DFT results

Cu1 Nd1 Sb2 (space group P4/nmm) by r²SCAN => volume 24.1 Å³/atom [experiment: volume 23.15 Å³/atom (diffraction)]
Ni1 O4 Pt1 Zn1 (space group Imma) by HSE06 => electronic permittivity 4.96, refractive index 2.23, birefringence 0.304, reflectance below the gap 0.145, electronic polarisability 10.4 Å³ per formula unit
Ba1 Ga2 Zn2 (space group P4/nmm) by r²SCAN => states at the Fermi level per eV per atom of its element (Ba 5d) 0.58, states at the Fermi level per eV per atom of its element (Zn 3d) 0.014, states at the Fermi level per eV per atom of its element (Ga 4s) 0.042, states at the Fermi level per eV per atom of its element (Ga 4p) 0.55
Ga2 Na1 Te4 Tl1 (space group I422) by r2SCAN+rVV10 => formation energy -0.57 eV/atom